Calculated properties

With r2SCAN, we obtain for Cu1 In1 Pt1 Zr1 in F-43m a computed band gap of 0.00 eV.
With r2SCAN+rVV10, we obtain for Au2 La1 Na1 Sb2 in P-3m1 a formation energy of -0.78 eV/atom.
With HSE06, we obtain for S2 Sn1 Sr1 in Pm a computed least direct gap of 0.40 eV.
With PBE+D3(BJ), we obtain for B4 MgO (uniaxial [0001] strain of +2.4%) an energy relative to the unstrained cell of 1.225 meV/atom and a uniaxial stress, positive in tension of 1.671 GPa.
With PET-OMAD-S (machine-learned potential), we obtain for hexagonal WC a volume of 10.3 Å³/atom. Experimentally, it has a volume of 10.38 Å³/atom (300 K, diffraction).
With PBEsol, we obtain for rock-salt NbC in Fm-3m a volume of 11.0 Å³/atom. As measured, it has a volume of 11.16 Å³/atom (diffraction).
Calculations on Cl1 O1 Tl1 in C2/m with HSE06 yield a computed band gap of 1.79 eV.
With r2SCAN, we obtain for Nb1 O5 V1 in Cmcm a density of 3.17 g/cm³, an energy above competing phases of -36 meV/atom and a cohesive energy of 6.33 eV/atom.
With r2SCAN+rVV10, we obtain for Cs1 Li1 Se3 Ti1 in Cmcm (nonmagnetic calculation) a computed least direct gap of 0.40 eV.
Calculations on Ba1 Ca2 Mg1 O8 Si2 in P-3 with HSE06 yield a volume of 12.4 Å³/atom. Experiment gives it a volume of 12.38 Å³/atom (diffraction).
Calculations on LiMgF3 in P21/c with PBEsol yield a density of 2.89 g/cm³.
Calculations on Ru7 Sb3 Ti6 in P3m1 with r2SCAN yield a net magnetic moment of 0.00 μB/atom.
Calculations on Ba1 Rh2 Si2 in I4/mmm with PET-OMAD, quasi-harmonic to first order (on a structure that the potential relaxed and DFT didn't) yield a mean linear thermal expansion at 300 K by a learned potential of 15.0 10⁻⁶/K, a thermal expansion along a at 300 K by a learned potential of 14.1 10⁻⁶/K, a thermal expansion along b at 300 K by a learned potential of 14.1 10⁻⁶/K and a thermal expansion along c at 300 K by a learned potential of 16.7 10⁻⁶/K.
Calculations on Co5 Zr1 in F-43m with r2SCAN yield a density of 8.45 g/cm³, a cohesive energy of 4.99 eV/atom and a states at Fermi level of 1.00 per eV per atom.
Calculations on Cs3PdH3 in P4/mmm with r2SCAN yield a density of 4.17 g/cm³, an energy above competing phases of 44 meV/atom and a cohesive energy of 2.13 eV/atom.
With r2SCAN, we obtain for Heusler PrAu2In a formation energy of -0.75 eV/atom.